## Bi2O3 in P-421c, pH: 7
a Pourbaix diagram (r2SCAN, with tabulated energies of ions and oxides) results
energy above the Pourbaix hull at pH = 7 and E = 1.23 V: 0.03 eV atom⁻¹
mole fraction of constituent elements other than O and H leached or evolved as gas at 1.23 V, pH 7: 0.00 %
Pilling–Bedworth ratio for the O-containing solids formed at pH 7 and 1.23 V: 1.0